| Crystal | Space group | Method | G (polycrystalline average) [GPa] | Polycrystalline Young's modulus E [GPa] | Isotropic Poisson's ratio | C11 [GPa] | C12 [GPa] | C13 [GPa] | experiment |
|---|---|---|---|---|---|---|---|---|---|
| γ-Ge3N4 | Fd-3m | PBE | 158 | 379 | 0.203 | 347 | 145 | 145 | shear modulus 141 GPa (γ, spinel, nanoindentation) |
| gamma-CuI | F-43m | vdW-DF2 | 11.2 | 29.9 | 0.336 | 38.8 | 26.1 | 26.1 | C11 45.1 GPa (sphalerite), C12 30.7 GPa (sphalerite) |
| YAP (YAlO3) | - | vdW-DF3-opt2 | 118 | 297 | 0.254 | 304 | 129 | 135 | - |
| mullite-type BiMn2O5 | - | PBE+D3 | 71.3 | 184 | 0.290 | 169 | 106 | 91.6 | - |
| chalcopyrite CuInSe2 | I-42d | HSE06+D3 | 23.3 | 62.6 | 0.342 | 83.2 | 56.5 | 57.4 | shear modulus 21.81 GPa (polycrystal, 295 K, from pulse-echo speeds of sound), Young's modulus 68.8 GPa (chalcopyrite, ultrasound), Poisson's ratio 0.35 (polycrystal, 295 K, from pulse-echo speeds of sound) |
| ceria (CeO2) | - | B3LYP | 75.3 | 200 | 0.326 | 373 | 100 | 100 | shear modulus 82.7 GPa (cubic fluorite, ceramic, ultrasonic shear sound speed and XRD density), Young's modulus 215 GPa (polycrystal, nanoindentation), Poisson's ratio 0.311 (cubic), C11 403 GPa (fluorite, single crystal, 298 K), C12 105 GPa (fluorite, single crystal, 298 K) |
| Bi12TiO20 | I23 | r²SCANh | 31.6 | 81.3 | 0.284 | 130 | 28.9 | 28.9 | C11 125 GPa (295 K), C12 28 GPa (295 K) |
| CsCl-type FeAl | - | rVV10 | 97.2 | 247 | 0.271 | 254 | 142 | 142 | Young's modulus 263 GPa (ordered bcc) |